r2SCAN+rVV10 predicts that LiSr2PuSe4 (P2/m, monoclinic) has an energy above hull (E_hull) of 54 meV atom⁻¹, an E_coh per atom of 4.51 eV/atom, a calculated density of 5.62 g/cm^3 and an E_form (SOC) of -2.000 eV/atom. r2SCAN+SOC gives CuAl2-type Ta2Ni (-2% equibiaxial strain in (100)) a volume of 15.1 Å³/atom. In the lab, unstrained Ta2Ni (I4/mcm) shows a volume of 15.69 Å³/atom (diffraction). r2SCAN+rVV10 gives CsAgIn2Br8 (P-3, trigonal) an avg. Bader vol. (Cs) of 40.7 Å3, an avg. Bader vol. (Ag) of 19.7 Å3, an avg. Bader vol. (In) of 19.2 Å3 and an avg. Bader vol. (Br) of 38.0 Å3. r2SCAN gives BaC6 (P63/mmc, hexagonal) a Ba-site Vzz of -20.9 ×10²¹ V/m², a ηQ(Ba) of 0.00, an unsigned quadrupole coupling constant (QCC) of Ba of 119 MHz, a highest pure quadrupole resonance frequency of barium of 59.7 MHz, a C-site Vzz of 0.92 ×10²¹ V/m² and a ηQ(C) of 0.01. r2SCAN gives K2SrP2O6 (C2/m, monoclinic) (at T = 300 K) a cutoff frequency for 90% of the phonon heat transport in 100 nm grains of 525 cm^-1. r2SCAN+rVV10 predicts that Ba2MgPd4Bi3 (P-4m2, tetragonal) has an interband ε2 at 3 eV of 8.3 and an interband ε2 at 5 eV of 6.0. r2SCAN+rVV10 predicts that Sr4Ta2O9 (P-3c1, trigonal) has an E_f of -3.28 eV/atom. PET-MAD-S 1.6 (machine-learned potential) predicts that Rb2CN2 (C2/m, monoclinic) (remark: without LO-TO splitting) has a highest optical phonon frequency at Γ of 1955 cm^-1. r2SCAN gives Ce4Pa3UN8 (R-3m, rhombohedral) a D(EF) with spin-orbit interaction of 0.69 per eV per atom. r2SCAN gives Y3TiO5(OH)3 (P21/m, monoclinic) a VB1–VB2 splitting of 0.03 eV. r2SCAN gives LaRh6Si4 (P-6m2, hexagonal) a Re εr at 633 nm wavelength of 3.0 and an ε″(633 nm) of 26. r2SCAN predicts that Ag3Au (I4/mmm, tetragonal) has a bare intraband plasma frequency ħω_p of 8.50 eV, a lowest of the three principal unscreened plasma energies of 8.44 eV, a plasmonic quality factor −ε1/ε2 at 633 nm of 8.3, a solar-weighted absorptance of an optically thick sample of 11 %, a luminous transmittance T_lum for a 10 nm thin film of 60 % and a hyperbolic bandwidth of 0.00 eV.